First-principles data

| crystal | symmetry | case | method | remark | result | observed |
|---|---|---|---|---|---|---|
| EuAl2 | Fd-3m | - | r²SCAN | - | bare conduction-electron plasma energy E_p 3.45 eV; smallest principal Drude plasma energy ħω_p 3.35 eV; lowest-energy plasmon 13.26 eV; −Re(ε)/Im(ε) at a wavelength of 633 nm 0.10; total solar absorptance of an opaque surface 39 %; VLT (10 nm film) 22 % | - |
| barium aluminum oxide BaAl4O7 | #62 | Mg-on-Al substitution (Mg_{Al}), 8d: 0.16, 0.0, 0.8 | HSE06 | further charges may be stable | transition level ε(0/+) measured from the VBM 0.82 eV; transition level ε(0/+) measured down from the CBM 5.22 eV; transition level ε(-/0) measured from the VBM 1.05 eV; transition level ε(-/0) measured down from the CBM 4.98 eV | - |
| magnesium gallium sulfide Mg3Ga2S6 | #146 | (01-12) slab | r²SCAN | - | surface energy σ 0.6 J/m2 | - |
| C22H32Cl2Cu2N6O10 | #2 | - | r2SCAN+rVV10 | - | cell volume per atom 9 Å3/atom | - |
| MgMnV5O12 | P1 | - | r2SCAN+U | - | 24 component of the elastic stiffness tensor in Voigt notation 9.1 GPa; 25 component of the elastic stiffness tensor in Voigt notation 0.9 GPa; 26 component of the elastic stiffness tensor in Voigt notation 18.6 GPa; 34 component of the elastic stiffness tensor in Voigt notation 15.8 GPa; 35 component of the elastic stiffness tensor in Voigt notation 17.9 GPa; 36 component of the elastic stiffness tensor in Voigt notation 3.5 GPa | - |
| ZrF4 | P21/c | - | r²SCAN | - | energy separation between the two highest valence bands 0.00 eV | - |
| MnZn4Te4S | #82 | - | r2SCAN+rVV10 | - | total magnetic moment per atom 0.0 μ_B/atom | - |
| rubidium sodium holmium fluoride Rb2NaHoF6 | #87 | Nd-on-Na substitution (Nd_{Na}) | r2SCAN with HSE06 band edges | 4f levels left out | transition level ε(+/2+) measured from the VBM 7.20 eV; transition level ε(+/2+) measured down from the CBM 1.69 eV; transition level ε(0/+) measured from the VBM 7.95 eV; transition level ε(0/+) measured down from the CBM 0.94 eV; transition level ε(-/0) measured from the VBM 8.24 eV; transition level ε(-/0) measured down from the CBM 0.65 eV | - |
| chromium arsenide CrAs2 | #194 | - | HSE12s | without LO-TO splitting | highest optical phonon frequency at Γ 440 1/cm | - |
| Ti4MnSe8 | I-4m2 | neutral Se vacancy (3-fold site), 26-atom cell, from the pure elements | GGA-PBEsol | - | defect formation energy 2.4 eV | - |
| WxRh1−xO2 (x = 0.75) | #136 | random-alloy phase | r2SCAN+U | - | average W–O bond length 2.02 Å; average Rh–O bond length 2.05 Å | - |
| LiCe2Cl6 | P21/c | - | r2SCAN+U | - | saturation magnetization 0.16 T; spin polarisation at the Fermi level 100 % | - |
| La-Ir-Al compound La2IrAl3 | #194 | - | r²SCAN | - | EFG V_zz (La) 8.53 ×10²¹ V/m²; La-site field-gradient asymmetry parameter 0.00; La quadrupolar coupling constant C_Q (absolute value) 42.5 MHz; max. NQR freq. (La) 9.10 MHz; EFG V_zz (Al) -2.16 ×10²¹ V/m²; Al-site field-gradient asymmetry parameter 0.26 | - |
| potassium rhodium telluride KRhTe2 | #164 | (10-10) slab, d_slab = 14.1 Å | r2SCAN+D3(BJ) | - | surface ionization potential (IP) 4.2 eV | - |
| Ag5PO4F2 | #38 | CB electrons | r2SCAN + SOC | The undoped crystal's own electrons and holes change the coefficient by 10 μV/K or more up to 10¹⁹ per cm³ at 600 K and up to 10¹⁹ at 900 K, and the second set's often at heavier doping and lower temperature too. Those values hang on the gap, and on giving electrons and holes the same relaxation time. r2SCAN usually makes a gap too narrow. HSE06 gives these bands a gap of 1.47 eV | Seebeck coefficient (1e+18 cm⁻³ doping, 300 K) -393 uV/K; Seebeck coefficient (1e+19 cm⁻³ doping, 300 K) -204 uV/K; Seebeck coefficient (1e+20 cm⁻³ doping, 300 K) -64 uV/K | - |
| ordered Mg2PtIn0.5Al0.5 | #187 | - | r²SCAN | - | bare conduction-electron plasma energy E_p 5.44 eV; smallest principal Drude plasma energy ħω_p 3.59 eV; lowest-energy plasmon 13.88 eV; total solar absorptance of an opaque surface 40 %; VLT (10 nm film) 25 %; spectral width of the indefinite-permittivity range 0.21 eV | - |
| C7H5FeNO5 | #14 | - | r2SCAN+rVV10 | - | conduction-band effective mass 3.30 m0 | - |
| Cu-Ga-Sn compound Cu6GaSn | #187 | - | r²SCAN | metallic, and in good metals electrons carry most of the heat | B/G 2.75; longitudinal wave velocity 4.73 km/s; transverse sound velocity 2.34 km/s; average sound velocity 2.63 km/s; Debye temperature θ_D 332 K; glass limit of κ_lat 0.94 W/m·K | - |
| a-Dy0.6Al0.4O1.5/1L-WS2 stack | - | - | r2SCAN with hybrid band edges | a learned potential made the glass; this method failed its lab check; 4f levels left out | conduction band discontinuity (Dy0.6Al0.4O1.5 minus WS2) 2.93 eV; valence band discontinuity (barrier for holes from WS2 into Dy0.6Al0.4O1.5) 1.237 eV | - |
| RhPbH2F8 | #12 | - | r2SCAN+rVV10 | - | size of the spin moment per rhodium atom with spin-orbit interaction included 0.56 μ_B | - |
| ZrTaN | P4/nmm | - | r²SCAN | - | electron-phonon resistivity at 300 K 21 micro-ohm cm | - |
| magnesium palladium phosphide MgPdP | #11 | - | r²SCAN | - | CIE L* 62; CIELAB red-green coordinate a* 0.00; b* -10; CIELAB chroma C* 10 | - |
| In2CdSiAs4 | #121 | - | PET-OMAD-S (machine-learned potential) | - | lowest zone-centre optic mode frequency (negative when imaginary) 44.28 1/cm; directionally averaged lattice thermal conductivity κ_L at 300 K 7.350 W/m·K; lattice thermal conductivity perpendicular to the c axis at 300 K 7.599 W/m·K; κ_ph ∥ c at 300 K 6.851 W/m·K; κ_l,avg (300 K, no isotope scattering) 7.418 W/m·K | - |
| gold gallium selenide AuGa2Se4 | #111 | neutral Ga monovacancy (V_{Ga}), 28-atom cell, μ_i = μ_i(pure element) | PET-MAD-S 1.6 (machine-learned potential) | - | defect formation energy 2.5 eV | - |
| V-Al compound V5Al | #65 | - | r²SCAN | - | 44 component of the elastic stiffness tensor in Voigt notation 78.4 GPa; 55 component of the elastic stiffness tensor in Voigt notation 101 GPa; 66 component of the elastic stiffness tensor in Voigt notation 65.4 GPa | - |
| WMn2Ge | P4/mmm | - | MACE-MPA-0 (machine-learned potential) | - | lowest zone-centre optic mode frequency (negative when imaginary) 88.61 1/cm | - |
| AuZn3 | Pm-3n | - | r²SCAN | - | reflectivity (450 nm) 72 %; reflectivity (550 nm) 69 %; reflectivity (633 nm) 66 %; reflectivity (650 nm) 66 % | - |
| scandium hafnium iron silicide ScHf2Fe4Si4 | #12 | - | r²SCAN | - | 46 component of the elastic stiffness tensor in Voigt notation -7.2 GPa | - |
| AlAsO4 | #109 | - | r²SCAN | - | pressure derivative of the band gap 32.6 meV/GPa; calculated bandgap volume deformation potential α_V -7.43 eV; calculated derivative of the smallest direct gap with respect to ln V -7.43 eV; bulk modulus 228 GPa | AlAsO4 (low-quartz type, P3121): bulk modulus = 36 GPa (single crystal, single-crystal X-ray diffraction in diamond-anvil cell) |
| C2H8AsNO3 | #4 | - | r2SCAN+rVV10 | - | energy above the convex hull 114 meV per atom; E_coh 3.97 eV atom⁻¹; ρ 2.11 g cm⁻³ | - |
| Ti-Ni-Ru-Pt compound TiNiRuPt | #47 | - | r²SCAN | - | volume-normalised absorption cross-section of a small spherical particle in water over 400–700 nm 7.2 μm²/μm³; volume-normalised absorption cross-section of a small spherical particle in water over 700–1350 nm 2.9 μm²/μm³ | - |
| ZrTi3Sb2P2 | P3m1 | - | r²SCAN | - | mean Zr Bader volume 14.5 Å^3; mean Ti Bader volume 10.6 Å^3; mean Sb Bader volume 29.5 Å^3; mean P Bader volume 22.7 Å^3 | - |